When a Mn3Ru3ZnP4(11-20) slab [P-6m2] (terminated by P over Ru) is calculated with r2SCAN, the work function Φ is 4.37 eV. We ran r2SCAN on Cu2InAlTe4 [I-4] and found that its electron effective mass m* is 0.11 mₑ. When SrInMoF6 [P-31c] is calculated with r2SCAN+U, the hole effective mass in the ab plane is 1.9 mₑ and the effective mass of holes in the c direction is 2.1 mₑ. We ran r2SCAN on SrCu3As2 [C2/m] and found that its Cu 3d electron count per atom (filled states) is 9.8, its copper 3d band centre (filled states only, Fermi level at zero) is -3.11 eV, its As 4s electron count per atom (filled states) is 1.7, its arsenic 4s band centre (filled states only, Fermi level at zero) is -11.37 eV, its As 4p electron count per atom (filled states) is 4.3 and its arsenic 4p band centre (filled states only, Fermi level at zero) is -3.46 eV. When ScInTe3 [Cmc21] is calculated with phonons at Γ and the response to a field (r2SCAN+rVV10), the static relative permittivity supplied to AMSET is 15.0 and the effective POP energy is 25 meV. We ran HSE06 on AgMnIn2Te4 [Fmm2] and found that its calculated bandgap is 0.00 eV. We ran vdW-DF-cx on K3Nb2AsSe11 [Cc] and found that its cell volume per atom is 27.2 Å^3/atom. As measured, it has a volume of 27.76 Å³/atom (diffraction). When LaMg5Cu2 [Immm] is calculated with r2SCAN, the bulk resistivity times mean free path along the axis where the product is largest is 17.2 ×10⁻¹⁶ Ω m².